Simulation summary

[r2SCAN+rVV10] TlSbP2Se6 (P21): electrons per atom (filled shells, Tl 6s) = 1.9, band centre from the valence band top (filled shells, Tl 6s) = -4.01 eV, electrons per atom (filled shells, Tl 6p) = 1.0, electrons per atom (filled shells, Sb 5s) = 1.9, band centre from the valence band top (filled shells, Sb 5s) = -8.33 eV, electrons per atom (filled shells, Sb 5p) = 2.4
[r2SCAN+rVV10 and HSE06] K6CoSe4 (P63mc): strongest infrared line = 146 cm-1, strongest infrared line's intensity = 168 km/mol, total infrared intensity = 1142 km/mol, highest polar longitudinal frequency = 217 cm-1
[GGA-PBEsol] FeSi-type RuSi (P213), +0.75% biaxial strain in the (111) plane: theoretical smallest direct gap = 0.312 eV; vs observed: unstrained RuSi (P213): band gap 0.31 eV (activated resistivity)
[optB88-vdW+U] PbMn2I6 (C2/m): largest spin moment on one atom = 4.580 μB